First-principles data

DFT-r2SCAN run on Ca2MnO4 (I4/mmm) finished: atomic volume = 11 Å3/atom
r2SCAN+rVV10 run on PuCl4 (Cmmm) finished: atomic volume = 28 Å3/atom
DFT-r2SCAN run on CaZr(BO3)2 (R-3) finished: atomic volume = 11 Å3/atom
rev-vdW-DF2 run on TiSe5 (Cmcm) finished: atomic volume = 24 Å3/atom
DFT-r2SCAN run on CeHg2F8 (I-42m) finished: atomic volume = 15 Å3/atom
r2SCAN+rVV10 run on Nd3Ga3Ge2O10S3 (P-62c) finished: atomic volume = 15 Å3/atom
DFT-r2SCAN run on HfPt2In3 (R3m) finished: atomic volume = 22 Å3/atom
DFT-r2SCAN run on Mg3Ag4 (R-3) finished: atomic volume = 18 Å3/atom
r2SCAN+rVV10 run on Cs4Sc15S18 (R-3), spin-restricted finished: atomic volume = 24 Å3/atom
r2SCAN+U run on TiOF (P41212) finished: atomic volume = 12 Å3/atom
DFT-r2SCAN run on LaRhSn5 (P4/mmm) finished: atomic volume = 25 Å3/atom
DFT-r2SCAN run on RbNbB2O6 (Pna21) finished: atomic volume = 14 Å3/atom; vs experiment: RbNbB2O6 (Pc): volume 13.71 Å³/atom (diffraction)
vdW-DF2 run on BiSb3Te6 (Cm) finished: atomic volume = 39 Å3/atom
r2SCAN+rVV10 run on C18H4CuF10N2O4 (P-1) finished: atomic volume = 11 Å3/atom
DFT-HSE06 run on BaCrTeO6 (C2) finished: atomic volume = 15 Å3/atom
PET-OMAD-S (machine-learned potential) run on KBiSTe (R3m) finished: atomic volume = 31 Å3/atom